First-principles data

Hf3S2SeTe3 (R3)
functional: r²SCAN+rVV10
remark: doubtful: the gap is so narrow that the bands may be crossed or inverted
calculated band gap: 0.06 eV

Rb3SiH7 (P4/mbm), on the lattice of K3SiH7
functional: r²SCAN
calculated band gap: 3.27 eV

Rb2MgTe2 (Ibam)
functional: HSE
calculated band gap: 3.10 eV

zinc-blende ZnSe (F-43m), +0.5% uniaxial strain along [110]
functional: HSE
calculated band gap: 2.41 eV
measured: unstrained ZnSe (cubic, F-43m): band gap = 2.6 eV

Ba2Ag7Zn2 (C2/m)
functional: r²SCAN
calculated band gap: 0.00 eV

Hf5ZrAlAs2 (Amm2)
functional: HSE
calculated band gap: 0.00 eV

K3TiF6 (P-1)
functional: HSE
calculated band gap: 3.38 eV

(In0.375Lu0.625)2O3 (Ia-3), disordered solid solution
functional: HSE
calculated band gap: 4.11 eV

Ag3P11 (Cm)
functional: HSE
calculated band gap: 1.52 eV

C28H36N2O4S2 (P-1)
functional: HSE
calculated band gap: 2.81 eV

ordered CsGe0.5Si0.5 (C2/c)
functional: HSE
calculated band gap: 2.04 eV

RbBr (rubidium bromide) (R3m)
functional: GGA-PBEsol
calculated band gap: 4.10 eV
measured: RbBr (Fm-3m): band gap = 7.5 eV (at an uncertain temperature)

Cs2Li2SrF7 (C2/m)
functional: HSE
calculated band gap: 0.00 eV

Fe6InGe (P4/mmm)
functional: GGA-PBEsol
calculated band gap: 0.00 eV

Pt2RhO6 (C2/m)
functional: r²SCAN+rVV10
calculated band gap: 0.19 eV

AgAuGa2Se4 (I-4), +2.25% uniaxial strain along [100], other dimensions held
functional: r²SCANh
calculated band gap: 0.70 eV